NbS2 [R-3m] / r2SCAN+rVV10 (remark: metallic, and in good metals electrons carry most of the heat) / ratio of bulk modulus to shear modulus: 1.96 / speed of sound (longitudinal): 4.24 km/s / transverse sound velocity: 2.34 km/s / Debye velocity: 2.60 km/s / θ_Debye: 286 K / amorphous limit of the lattice thermal conductivity: 0.67 W m-1 K-1; vs observed: NbS2 (2H, P63/mmc): Debye temperature 259 K (calorimetric, heat capacity)